Q: What does MGGAC give for a (001)-oriented HfTaGe surface (P4/nmm, no. 129) (22.2 Å thick film)?
A: The workfunction is 2.84 eV.

Task: estimate the DFT-r2SCAN result for the (113) surface of Pt9In2Bi (P4/mmm).
Answer: workfunction 4.90 eV

Q: What does DFT-r2SCAN give for a (201)-oriented HfRuB2 surface (Pnma, no. 62)?
A: The workfunction is 4.29 eV.

Q: What does r2SCAN+rVV10 give for the (021) surface of K2Cu3Se3 (Cmcm)?
A: The workfunction is 4.23 eV.

Task: estimate the DFT-r2SCAN result for the (0001) surface of LaNi2Si (R-3m) (ending in Ni over Si).
Answer: workfunction 4.90 eV

Q: What does DFT-r2SCAN give for a (100)-oriented MgLa2Y surface (I-4m2, no. 119) (9.9 Å thick film)?
A: The workfunction is 2.91 eV.

Task: estimate the DFT-r2SCAN result for a (332)-oriented Sc4CoPt surface (I422, no. 97).
Answer: workfunction 3.44 eV

Q: What does DFT-r2SCAN give for a (100)-oriented ZrCoPt2 surface (I4/mmm, no. 139) (5.8 Å thick film)?
A: The workfunction is 4.41 eV.

Q: What does DFT-r2SCAN give for a (001)-oriented SrCu2GeSi surface (I4mm, no. 107) (terminated by Ge over 2 Cu)?
A: The workfunction is 4.65 eV.

Task: estimate the DFT-r2SCAN result for a (21-31)-oriented omega-Zr surface.
Answer: workfunction 3.35 eV
In the lab, Zr (P63/mmc) shows a work function of 4.05 eV (photoelectric measurement).

Task: estimate the DFT-r2SCAN result for a slab model of the (110) surface of ScPt2In (ca. 9 Å thick, outermost indium exchanged for aluminum).
Answer: workfunction 4.15 eV

Task: estimate the DFT-r2SCAN result for the (110) surface of CaCu4P2 (P42/mnm) (ending in 2 Cu over 2 Cu and P).
Answer: workfunction 4.36 eV

Task: estimate the DFT-r2SCAN result for a (001)-oriented orthorhombic SrNbO3 surface.
Answer: workfunction 2.75 eV

Q: What does DFT-r2SCAN give for a (112)-oriented W3Si4 surface (I4/mmm, no. 139)?
A: The workfunction is 4.24 eV.

Q: What does DFT-r2SCAN give for a (010)-oriented TiRuSi surface (Pnma, no. 62) (7.9 Å thick film)?
A: The workfunction is 4.61 eV.

Task: estimate the DFT-r2SCAN result for a (100)-oriented cubic ZrC surface.
Answer: workfunction 4.10 eV
Experiment gives ZrC (Fm-3m) a work function of 3.8 eV.